Calculated properties

Crystal	Symmetry	Case	Theory	Result	experiment
Sb2SSe2	No. 166	2D form, 1 layer	r²SCAN+D3(BJ)	computed smallest direct gap 0.994 eV	Sb2SSe2 (alloy, Pnma): band gap 1.25 eV (nanostructure, optical absorption)
Co4CuSe8	No. 216	+0.5% biaxial strain in the (111) plane	GAM	volume per atom 20 A^3/atom	-